DFT results

| crystal | symmetry | system | experimental value | functional | remark | result |
|---|---|---|---|---|---|---|
| FeCaOS | P21 | under biaxial strain of +2.4% in the (100) plane | unstrained FeCaOS (polar hexagonal layered, CaZnOS type, P63mc): band gap 1.43 eV (powder, diffuse reflectance UV-visible spectroscopy) | PBEsol+U | - | computed band gap E_g 2.58 eV |
| VWCo6 | P-6m2 | - | - | DFT (r2SCAN) | - | stiffness coefficient c11 472 GPa; stiffness coefficient c12 183 GPa; stiffness coefficient c13 129 GPa; stiffness coefficient c33 498 GPa; stiffness coefficient c44 121 GPa |
| Al2Fe3Ge | P-3m1 | at the lattice parameters of Fe3Al2Si | - | DFT (r2SCAN) | - | minimum optical phonon frequency ω_min at the Γ point (imaginary modes negative) 155.9 cm^-1 |
| ordered Hf0.5Ti0.5Pd3 | P4/mmm | - | - | hybrid DFT (HSE06) | doubtful: it includes the strain energy of another functional's geometry | heat of formation -0.90 eV per atom |
| MgAs4(100)/Y2MoO6(010) heterointerface | - | - | - | r²SCAN+rVV10 with HSE06 band edges | - | VBM of MgAs4 relative to Y2MoO6 2.60 eV; CBM of MgAs4 relative to Y2MoO6 0.668 eV |
| Ir2MoGe3 | Pmc21 | - | - | DFT (r2SCAN) | - | Drude plasma energy ħΩ_p 2.98 eV; square root of the mean-square Fermi velocity 2.59 ×10⁵ m/s; bulk resistivity × electron mean free path 16.3 ×10⁻¹⁶ Ω m²; minimum unscreened plasma frequency 1.94 eV; largest principal value of ω_p 3.89 eV; ρλ product along the best axis 11.0 ×10⁻¹⁶ Ω m² |
| WV3Se8 | Cm | temperature: 600 K | - | r²SCAN+rVV10 | - | median velocity of phonons carrying heat along the worst-conducting direction 1.3 km s⁻¹; median τ_ph (heat carriers, lowest-κ direction) 37 ps |
| SnZnS2 | Pnma | point defect Va_S⁰ | - | HSE06+D3 | - | change in net spin moment caused by a single vacancy 0.00 μ_B |
| In4GeSb4 | I4/m | - | - | r²SCAN+rVV10 | - | ρ_calc 6.03 g cm⁻³; E_hull (compound itself excluded from the hull) 326 meV per atom; cohesive energy per atom 2.72 eV per atom; DOS at E_F 0.49 per eV per atom |
| ScBC | P63/mmc | (10-12) surface | - | DFT (r2SCAN) | - | E_vac − E_F 3.60 eV |
| Au2ZnRh2Y3 | Ama2 | shear strain of +4.5% between the [100] and [001] directions | - | DFT-PBEsol | - | computed band gap E_g 0.00 eV |
| BaAu2O4(100)/Ag3PS4(110) heterointerface | - | - | - | r²SCAN+rVV10 with HSE06 band edges | - | VBM of BaAu2O4 relative to Ag3PS4 -0.488 eV; CBM of BaAu2O4 relative to Ag3PS4 0.221 eV |